First-principles data

At the PBE+D4 level, rock-salt CsH shows an effective mass of electrons of 0.45 mₑ.

According to r²SCAN+U, Fe$_2$OF$_4$ (space group No. 9) has a calculated band gap E$_g$ of 2.5 eV.

At the r2SCAN level, CaSi$_2$ (space group No. 225) shows an electronic density of states near the Fermi level (within about 0.2 eV) of 0.415 states/eV per atom, an average v$_F$ of 6.100 10⁵ m/s, an orientationally averaged unscreened plasma frequency of 6.168 eV, a product of resistivity and electron mean free path, averaged over directions of 12.91 10⁻¹⁶ Ω m² and a total-energy difference E − E_R$\bar{3}$m of 968.5 meV atom⁻¹.

According to r²SCAN+rVV10, TlAg$_2$AlSe$_4$ (space group No. 82) has a volumetric mass density of 5.99 g cm⁻³, an energy above the convex hull of competing phases of 31 meV atom⁻¹ and a cohesive energy (E$_{coh}$) of 3.36 eV atom⁻¹.

In experiments on CaSe (rock-salt, Fm-3m) at ambient pressure, the bulk modulus is 49 GPa. According to LDA, rock-salt CaSe (space group Fm-3m) (at 4 GPa) has an incompressibility of 73 GPa.

Experimentally, Ti3Ir (Pm-3n) has a band gap of 0 eV (a metal, no gap). According to r2SCAN, A15 Ti3Ir (space group Pm-3n) has a calculated band gap E$_g$ of 0.0 eV.

According to r²SCAN+D3(BJ)-ATM, ordered Sn$_{0.5}$Si$_{0.25}$Ge$_{0.25}$O$_2$ (space group No. 1) has a mean atomic volume of 16 A^3/atom.

At the LDA level, body-centered cubic Li (under biaxial strain of +1.6% in the (001) plane) shows a (ρλ)_ab of 8.979 10⁻¹⁶ Ω m², a ρ × λ parallel to the c axis of 8.873 10⁻¹⁶ Ω m², an energy relative to the unstrained structure of -0.192 meV atom⁻¹ and an average in-plane normal stress (+ tensile, − compressive) of 0.036 GPa.